DFT results

We ran HSE06+D3 on La$_{2}$In$_{2}$SeS$_{5}$ [Cm, #8] (lattice fixed to that of Y$_{2}$In$_{2}$SeS$_{5}$) and found that its calculated smallest direct gap is 1.705 eV.
When LiAgAl$_{2}$Sn$_{2}$Se$_{8}$ [Imm2, #44] (uniaxial [001] strain of +1.5%, laterally clamped) is calculated with DFT-r2SCAN, the calculated smallest direct gap is 0.429 eV.
When Rb$_{2}$Zn$_{2}$OSe$_{2}$ [C2/m, #12] (-1% strain applied along the [100] axis) is calculated with PBEsol+D3(BJ)+U, the calculated smallest direct gap is 2.024 eV.
We ran HISS on Zr$_{3}$STe$_{3}$Se$_{2}$ [P1, #1] (remark: doubtful) and found that its calculated smallest direct gap is 1.465 eV.
We ran evGW0@PBEsol on the (10$\bar{1}$0) surface of strontium telluride [P6$_{3}$/mmc, #194] (t$_{film}$ = 11.9 Å) and found that its calculated smallest direct gap is 3.595 eV. Experiment gives bulk SrTe (Fm-3m) a smallest direct gap of 3.6 eV (optical spectroscopy).
We ran ωB97X on La2TeH4 [R-3m] and found that its calculated smallest direct gap is 7.166 eV.
We ran ωB97X on C$_{4}$H$_{7}$BrINSe$_{2}$ [Cc, #9] (lattice fixed to that of C$_{4}$H$_{7}$BrINS$_{2}$) and found that its calculated smallest direct gap is 8.011 eV.
We ran DD-r2SCANH on Ba2TlNbO6 [I4/m] and found that its calculated smallest direct gap is 4.316 eV.
When In$_{3}$Al$_{2}$PSb$_{4}$ [C2, #5] ((001)-plane biaxial strain: +3%) is calculated with r2SCAN50, the calculated smallest direct gap is 2.677 eV.
When SrSbAsO6 [P312] is calculated with DD-PBE0, the calculated smallest direct gap is 6.484 eV.
We ran PBE0@PBE on MgZnO2 [R-3m] and found that its calculated smallest direct gap is 5.597 eV. In experiments on MgZnO2 (alloy, P63mc), the band gap is 4.5 eV (film).
When half-Heusler HfPdSn ((111)-plane biaxial strain: +1.2%) is calculated with DFT-HSE06, the calculated smallest direct gap is 1.673 eV.
When IGZO [R3m, #160] ((10$\bar{1}$0)-plane biaxial strain: +0.5%) is calculated with DFT-r2SCAN, the calculated smallest direct gap is 1.677 eV. When unstrained InGaZnO4 (R-3m) is measured, the band gap is 3.5 eV (single crystal).
We ran DFT-HSE06 on CsRb$_{3}$P$_{2}$F$_{10}$ [Pmm2, #25] and found that its calculated smallest direct gap is 5.709 eV, its shear modulus (Hill average) is 6.76 GPa, its Young's modulus (Hill average) is 17.86 GPa, its Poisson's ratio (Hill average) is 0.320, its longitudinal speed of sound in a polycrystal is 2.796 km/s and its transverse speed of sound in a polycrystal is 1.438 km/s.
We ran DFT-HSE06 on BaPb3Te4 [Cmmm] and found that its calculated smallest direct gap is 1.534 eV.
When the zinc tin oxide ZnSn$_{3}$O$_{4}$ [I4mm, #107] is calculated with HSE06+D3(BJ), the calculated smallest direct gap is 2.585 eV and the hole mass (harmonic mean over directions) is 0.948 m_e.
We ran DFT-r2SCAN on Sc4Si3GeO14 [Pm] and found that its calculated smallest direct gap is 5.168 eV.
We ran HLE17 on Pt$_{2}$SnGeSe$_{2}$ [P2$_{1}$, #4] ((001)-plane biaxial strain: -4.5%) (remark: doubtful: the gap is so narrow that the bands may be crossed or inverted) and found that its calculated smallest direct gap is 0.614 eV.
When ideal beta-cristobalite silica is calculated with DFT (LDA), the calculated smallest direct gap is 5.325 eV. In experiments on SiO2 (P42/mnm), the optical gap is 8.75 eV (single crystal, 290 K, optical absorption threshold).
We ran PBEsol0 on β-beryllium oxide and found that its calculated smallest direct gap is 9.736 eV. In experiments on BeO (P63mc), the band gap is 10.59 eV (ground-state structure, not zinc-blende; at Γ).
We ran HSEsol on the (100) surface of magnesium sulfate [I$\bar{4}$, #82] (t$_{film}$ = 13.1 Å) and found that its calculated smallest direct gap is 6.658 eV.
When Zn2SnS4 [I-4] (on the lattice of Zn2SnSe4) is calculated with RS-DDH, the calculated smallest direct gap is 2.524 eV.
When Ca$_{2}$SnGeS$_{4}$ [P2/m, #10] is calculated with DFT (LDA), the calculated smallest direct gap is 1.118 eV.
We ran RS-DDH on In3AsS3 [Cm] (+4.5% uniaxial strain along [001]) and found that its calculated smallest direct gap is 1.086 eV.
We ran DFT-HSE06 on the calcium cadmium bromide CaCdBr$_{2}$ [R$\bar{3}$m, #166] and found that its calculated smallest direct gap is 2.578 eV.
We ran DD-RSH-CAM on the copper aluminum tin selenide CuAlSnSe$_{4}$ [I$\bar{4}$, #82] and found that its calculated smallest direct gap is 2.131 eV.
We ran evGW0@PBEsol on In$_{7}$GaSe$_{4}$S$_{4}$ [P3m1, #156] (at a pressure of 0.5 GPa) and found that its calculated smallest direct gap is 1.333 eV.
When the barium strontium magnesium germanide Ba$_{4}$Sr$_{3}$MgGe$_{4}$ [Pm, #6] ((001)-plane biaxial strain: +2.25%) is calculated with DFT-PBEsol (remark: doubtful: the gap is so narrow that the bands may be crossed or inverted), the calculated smallest direct gap is 0.128 eV.
When the tantalum niobium oxide Ta$_{3}$NbO$_{10}$ [P1, #1] (+1.5% strain applied along the [100] axis) is calculated with GW (G0W0@PBEsol), the calculated smallest direct gap is 4.566 eV.
When AgCu$_{2}$AsTe$_{4}$ [I$\bar{4}$2m, #121] is calculated with DFT-HSE06 (remark: doubtful), the calculated smallest direct gap is 0.292 eV.
When rutile magnesium fluoride is calculated with DD-RSH-CAM, the calculated smallest direct gap is 14.30 eV. As measured, it has an optical gap of 11.8 eV (single crystal, approximate one-photon absorption edge).
We ran MVS on the indium gallium phosphide InGa$_{3}$P$_{4}$ [Pm, #6] (at a pressure of 3 GPa) and found that its calculated smallest direct gap is 1.914 eV.